Calculated properties

| Compound | Space group | Theory | Remark | Result | lab value |
|---|---|---|---|---|---|
| Ag2HfS3 | Cmce | GW (G0W0 from r2SCAN) | - | calculated direct band gap 2.30 eV; Z_VBM 0.76; Z factor at the conduction band edge 0.77; calculated electronic band gap Eg with SOC included 1.96 eV; calculated direct band gap with SOC 2.29 eV | - |
| PdGeF6 | R-3 | r²SCAN | - | calculated direct band gap 2.55 eV | - |
| monoclinic ordered Ba0.75Ca0.25Te | No. 13 | r2SCAN+rVV10 | - | calculated direct band gap 1.87 eV; calculated electronic band gap Eg with SOC included 1.60 eV | - |
| monoclinic Sn3PuLi2Se6 | No. 12 | r2SCAN+rVV10 | - | calculated direct band gap 0.24 eV | - |
| MgGa2HfO6 | R3 | HSE06 | - | calculated direct band gap 5.48 eV; calculated electronic band gap Eg with SOC included 5.41 eV; calculated direct band gap with SOC 5.45 eV | - |
| tetragonal NbBaO2N | No. 123 | HSE06 | - | calculated direct band gap 1.04 eV; calculated electronic band gap Eg with SOC included 1.01 eV | NbBaO2N (perovskite, Pm-3m): band gap 1.7 eV |
| ErBiCl6 | C2 | HSE06+D3 | 4f levels left out | calculated direct band gap 5.08 eV; calculated electronic band gap Eg with SOC included 4.04 eV | - |
| tetragonal CoCu4S4 | No. 121 | HSE06 | - | calculated direct band gap 0.39 eV | - |
| monoclinic Cu3Cs2F8 | No. 12 | HSE06 | - | calculated direct band gap 4.49 eV | - |
| trigonal Ti2NpRb3O8 | No. 164 | HSE06 | - | calculated direct band gap 2.80 eV | - |
| triclinic SnP2O7 | No. 2 | HSE06 | - | calculated direct band gap 6.41 eV; calculated electronic band gap Eg with SOC included 6.27 eV; calculated direct band gap with SOC 6.41 eV | - |
| tetragonal SnMgO3 | No. 140 | GW (G0W0 from r2SCAN) | - | calculated direct band gap 4.23 eV; Z_VBM 0.77; Z factor at the conduction band edge 0.84; calculated electronic band gap Eg with SOC included 3.95 eV; calculated direct band gap with SOC 4.22 eV | SnMgO3 (phase not stated): optical gap 3.38 eV (film, direct allowed, spray-deposited from 1:1 Mg:Sn solution, annealed at 500 C, Tauc plot) |
| tetragonal AcNaS2 | No. 141 | HSE06 | - | calculated direct band gap 3.68 eV; calculated electronic band gap Eg with SOC included 3.49 eV; calculated direct band gap with SOC 3.53 eV | - |
| monoclinic C9H10 | No. 14 | HSE06 | - | calculated direct band gap 4.04 eV; calculated electronic band gap Eg with SOC included 4.04 eV | - |
| tetragonal ordered MgSe0.5S0.5 | No. 115 | HSE06 | - | calculated direct band gap 3.83 eV | - |
| monoclinic SmLiP4O12 | No. 15 | HSE06 | 4f levels left out | calculated direct band gap 8.14 eV | - |
| trigonal V2GaLaO8 | No. 164 | HSE06 | - | calculated direct band gap 5.10 eV; calculated electronic band gap Eg with SOC included 4.88 eV | - |
| monoclinic AgKCsP | No. 11 | HSE06 | - | calculated direct band gap 1.74 eV; calculated electronic band gap Eg with SOC included 1.70 eV | - |
| rhombohedral BaCs4I6 | No. 167 | HSE06 | - | calculated direct band gap 4.92 eV | - |
| triclinic C16H11NO2 | No. 2 | HSE06 | - | calculated direct band gap 3.24 eV; calculated electronic band gap Eg with SOC included 3.11 eV | - |
| trigonal Pb2SrCs3Cl9 | No. 164 | HSE06 | - | calculated direct band gap 4.18 eV; calculated electronic band gap Eg with SOC included 3.19 eV; calculated direct band gap with SOC 3.19 eV | - |
| cubic Ru6Ca4O19 | No. 197 | r²SCAN | - | calculated direct band gap 0.62 eV | - |
| trigonal SrBr2·6H2O | No. 150 | GW (G0W0 from r2SCAN) | - | calculated direct band gap 7.30 eV; Z_VBM 0.82; Z factor at the conduction band edge 0.87; calculated electronic band gap Eg with SOC included 7.26 eV; calculated direct band gap with SOC 7.26 eV | - |
| monoclinic TiCr2S4 | No. 12 | HSE06 | - | calculated direct band gap 0.52 eV | - |
| rhombohedral CaBa2C6O6N6 | No. 148 | GW (G0W0 from r2SCAN) | - | calculated direct band gap 7.27 eV; Z_VBM 0.79; Z factor at the conduction band edge 0.82; calculated electronic band gap Eg with SOC included 7.22 eV; calculated direct band gap with SOC 7.27 eV | - |
| SrCaAsCl | R3m | HSE06 | - | calculated direct band gap 2.11 eV; calculated electronic band gap Eg with SOC included 1.98 eV | - |
| monoclinic C8H14 | No. 14 | HSE06 | - | calculated direct band gap 6.02 eV; calculated electronic band gap Eg with SOC included 5.84 eV | - |
| triclinic NiKBr4 | No. 2 | HSE06 | - | calculated direct band gap 0.33 eV | - |
| trigonal SrSbAsO6 | No. 149 | HSE06 | - | calculated direct band gap 5.20 eV; calculated electronic band gap Eg with SOC included 5.05 eV; calculated direct band gap with SOC 5.19 eV | - |
| triclinic Cu2RbP2S6 | No. 2 | HSE06 | - | calculated direct band gap 0.61 eV | - |
| monoclinic Ca5B3O9F | No. 8 | r²SCAN | - | calculated direct band gap 4.91 eV | - |
| cubic InY3O6 | No. 206 | HSE06 | - | calculated direct band gap 4.09 eV; calculated electronic band gap Eg with SOC included 4.04 eV; density ρ 5.50 g/cm3; formation energy ΔEcp relative to the most competing phases 28 meV/atom | Y1.5In0.5O3 (alloy, Ia-3): band gap 4.7 eV (film, UV-vis transmission) |